Crystal; Symmetry; Case; Functional; Remark; Result; measured
In3AlP4; I-42m; light: 638, lifetime: 1, gap: HSE06, bands: semilocal, shift: -0.08; HSE06, with r²SCAN's spin-orbit correction and a shift set by hand; with an input set by hand; theoretical bandgap of the PV cell absorber 1.90 eV; In3AlP4 (alloy, P63mc): band gap = 2.05 eV (nanostructure, 300 K, cathodoluminescence)
SrIn2I4; C2/m; -; r²SCAN+rVV10; -; "absolute value of the nuclear quadrupole coupling constant of indium 23.1 MHz; In NQR frequency ν_NQR (highest line) 3.54 MHz"; -
aluminium phosphite (Al2(HPO3)3); P6_3/m; (11-22) slab, terminated by H over 2 O (out of PO3), Al2HPO2 (out of Al2HP2O2), O, P (out of Al2HP2O2), PO (out of PO3), H and 2 O; r2SCAN; -; theoretical surface band gap 6.30 eV; -
RbInSbH; P3m1; in the RbGaSbH lattice; r2SCAN; -; theoretical bandgap 1.62 eV; -